rVV10 predicts that Sb4Se3 in Pnma, no. 62 (at p = 1 GPa) (remark: without LO-TO splitting) has a highest Γ-point phonon frequency of 191 cm⁻¹.
r2SCAN+rVV10 predicts that Eu2TeBr2 in R-3m, no. 166 has a magnetization M of 2.80 μ_B/atom.
band alignment in G0W0 (on r2SCAN's bands) gives the (001) surface of NbInF8 in P-1, no. 2 a surface G0W0 ionization potential of 12.92 eV and an E_vac − E_CBM (G0W0, most stable face) of 3.71 eV.
DFT-r2SCAN predicts that RuMoZr in I4mm, no. 107 has a ρ_ab (phonon-limited, 300 K) of 26.39 micro-ohm cm, a phonon-limited resistivity along the c axis at room temperature of 44.86 micro-ohm cm, an electron-phonon coupling parameter of 0.565 and an electronic mean free path at room temperature of 4.860 nm.
HSE06 with r2SCAN's spin-orbit shift gives the 2D heterostructure MoSSe/MoSeTe a calculated bandgap of the bottom layer of 1.592 eV and a calculated bandgap of the top layer of 1.938 eV.
r2SCAN with HSE06 band edges gives a vacant Sb site (Vac(Sb)) in half-Heusler CoHfSb (in the growth regime where the defect forms most readily) an E_f(q = +1, E_F = E_VBM) of 4.05 eV, an E_f(q = 0, E_F = E_VBM) of 4.78 eV, an E_f(q = -1, E_F = E_VBM) of 5.59 eV and an E_f(q = -2, E_F = E_VBM) of 6.56 eV.
r2SCAN with spin–orbit coupling gives Ni9CoZr2 in P4/mmm, no. 123 an orbital moment per Co atom (M ∥ c) of 0.071 Bohr magnetons and an orbital magnetic moment of cobalt with spins along the a axis of 0.082 Bohr magnetons.
derived from AMSET without the carriers' screening of phonons (r2SCAN's bands fitted to HSE06's, with spin-orbit coupling), and from the phonons' Boltzmann equation (r2SCAN) predicts that ZnAg2O2 in C2/c, no. 15 has a peak n-type ZT at 900 K with the lattice thermal conductivity scaled from 300 K of 0.5.
DFT-HSE06 gives GeN4H10F6 in P2_1/c, no. 14 a calculated bandgap of 6.99 eV.
DFT-r2SCAN gives Pr(SO4)Cl in P21/c an unsigned quadrupole coupling constant (QCC) of Cl of 7.79 MHz and a highest-frequency Cl NQR line of 4.09 MHz.
r2SCAN, against HSE06's band edges gives Hf on a lattice site (Hf(Ge)) in germanium-I an acceptor level above the VBM of 0.71 eV and a trap depth of the deepest defect level, relative to the nearest band edge of 0.05 eV.
DFT-r2SCAN predicts that Au4PtPd7 in P-1, no. 2 has a ρλ product along the least favorable axis of 12.8 ×10⁻¹⁶ Ω m² and a transport spin polarization P_t of 30 %.
TASK predicts that Li2CdGeSe3Te in Cm (remark: doubtful) has an average electron effective mass of 0.37 m₀.
DFT-HSE06 gives UK2I4Br2 in C2/m, no. 12 a calculated bandgap of 2.70 eV.
r2SCAN shifted to the HSE06 gap predicts that PtPdBa2O6 in P-3m1, no. 164 has a n_o(589 nm) of 2.30 and a refractive index along the c axis at 589 nm of 2.61.
r2SCAN+rVV10 with HSE06 band edges predicts that Au(111) in contact with NaTaO3(001) has a Schottky barrier height for electrons of 0.89 eV.
PET-OMAD-S (machine-learned potential) gives bismuth oxyselenide in I4/mmm, no. 139 (at p = 10 GPa) a G_H of 64.11 GPa, an aggregate Young's modulus Y (VRH) of 165.2 GPa, a second-order elastic constant C11 of 252.2 GPa, a second-order elastic constant C12 of 105.7 GPa, a second-order elastic constant C13 of 51.47 GPa and a second-order elastic constant C33 of 253.1 GPa. Measurements on Bi2O2Se (I4/mmm) at ambient pressure find a Young's modulus of 59.9 GPa.
DFT-r2SCAN predicts that substitutional Sc on the Ni site at the NiSi0.5Ge0.5(010)/Si0.5Ge0.5(001) interface (0.81·10¹⁴ at./cm²) (remark: another sort of site lies lower; an idealized interface; this method failed its lab check) has an energy to transfer the dopant from the NiSi0.5Ge0.5 interior to the interface of -1.39 eV and a ΔΦ_Bn (doped − undoped) of -0.06 eV.
DFT-r2SCAN predicts that Nb5RaO8 in P4/m, no. 83 has a V_zz(Ra) of 15.1 ×10²¹ V/m² and a quadrupole asymmetry parameter for radium of 0.00.
DFT-r2SCAN gives Al5PdIr4 in P4/mmm, no. 123 a mean Bader atomic volume of iridium of 23.1 Å^3, a mean Bader atomic volume of palladium of 20.9 Å^3 and a mean Bader atomic volume of aluminum of 4.6 Å^3.
DFT-r2SCAN predicts that potassium orthogermanate in P2_1/c, no. 14 has a mean atomic volume of 18.5 Å3/atom. Experiment gives it a volume of 18.23 Å³/atom (diffraction).
r2SCAN+rVV10 with HSE06 band edges gives a substitutional I impurity at the Te site (I(Te)) in silver aluminium telluride in I-42d, no. 122 (in the growth regime where the defect forms most readily) a formation energy with the Fermi level at midgap of 1.33 eV.
DFT-r2SCAN predicts that Mn2Ac2S5 in C2/m, no. 12 has an energy offset ΔE to the next same-spin valence band of 0.06 eV.
r2SCAN+rVV10 predicts that ThCs4Se4 in C2/m, no. 12 has a V_zz(Th) of 29.4 ×10²¹ V/m², a quadrupole asymmetry parameter for thorium of 0.98, an unsigned quadrupole coupling constant (QCC) of Th of 2211 MHz and a highest-frequency Th NQR line of 587 MHz.